Computed values

Q: What does r2SCAN give for Mg8Ag2In (Imm2)?
A: The bulk modulus is 49 GPa.

Q: What does r2SCAN give for Ta4Al3 (P6/mmm)?
A: The bulk modulus is 183 GPa.

Q: What does r2SCAN give for Hf9W4As (P6_3/mmc)?
A: The bulk modulus is 151 GPa.

Task: estimate the r2SCAN result for K2Tl2Al3Si3O12Cl (P23).
Answer: bulk modulus 87 GPa

Q: What does r2SCAN give for TlCuHfS3 (Cmcm)?
A: The bulk modulus is 48 GPa.

Task: estimate the r2SCAN result for CsTaWO6 (Ima2).
Answer: bulk modulus 112 GPa

Task: estimate the r2SCAN result for Ag3CrS4 (I-42m).
Answer: bulk modulus 62 GPa

Task: estimate the r2SCAN result for TiRhPtIn (I-4m2).
Answer: bulk modulus 196 GPa

Task: estimate the r2SCAN result for TiNi2Al5 (I4/mmm).
Answer: bulk modulus 136 GPa

Task: estimate the HSE06 result for La2PTe (R-3m).
Answer: bulk modulus 67 GPa

Q: What does PBEsol give for Rh2Al2Sn (P-3m1)?
A: The bulk modulus is 157 GPa.

Task: estimate the r2SCAN result for HfNiSi3 (Cmmm).
Answer: bulk modulus 161 GPa

Task: estimate the r2SCAN result for Y6MnS8 (Fm-3m).
Answer: bulk modulus 87 GPa

Task: estimate the r2SCAN result for YFeAl3 (Pnma).
Answer: bulk modulus 88 GPa

Q: What does PET-OMat-S (machine-learned potential) give for Mg2AlSi (Amm2)?
A: The bulk modulus is 54 GPa.

Task: estimate the r2SCAN result for MgMo6S8 (R-3).
Answer: bulk modulus 72 GPa

Q: What does r2SCAN give for Zr3Rh2Cu (Cmmm)?
A: The bulk modulus is 158 GPa.

Task: estimate the r2SCAN result for LaCoAl2 (Cmcm).
Answer: bulk modulus 74 GPa

Q: What does r2SCAN give for La4ScAg3 (Pmmm)?
A: The bulk modulus is 48 GPa.

Q: What does r2SCAN give for VFeSi (P-62m)?
A: The bulk modulus is 181 GPa.

Q: What does r2SCAN give for Pb2VO2(SeO3)2Cl (P2_1)?
A: The bulk modulus is 42 GPa.

Q: What does r2SCAN give for Nb6Mo5Co (Immm)?
A: The bulk modulus is 215 GPa.

Task: estimate the PBEsol result for Be2SnSiSb2As2 (P1).
Answer: bulk modulus 64 GPa

Task: estimate the RPBE result for xenotime holmium orthophosphate.
Answer: bulk modulus 121 GPa
Experiment gives HoPO4 (I41/amd) a bulk modulus of 152 GPa (zircon, single crystal, 300 K, high-pressure single-crystal XRD).

Q: What does PBEsol give for Mg2HfZrPt4 (P4/mmm)?
A: The bulk modulus is 169 GPa.

Q: What does PET-OMat-S (machine-learned potential) give for Sn4PbSeTe4 (Cm)?
A: The bulk modulus is 28 GPa.

Task: estimate the r2SCAN result for HfV2Mo (Immm).
Answer: bulk modulus 127 GPa

Q: What does r2SCAN give for Ti2Ge (I4/mmm)?
A: The bulk modulus is 130 GPa.

Task: estimate the r2SCAN result for W9Re2N18 (P-62m).
Answer: bulk modulus 276 GPa

Task: estimate the LDA result for Sc2GaF9 (P-3m1).
Answer: bulk modulus 118 GPa

Q: What does r2SCAN+rVV10 give for AgRh3As2Se6 (P1)?
A: The bulk modulus is 118 GPa.

Q: What does r2SCAN+rVV10 give for Cs2PdI2Br4 (I4/mmm)?
A: The bulk modulus is 18 GPa.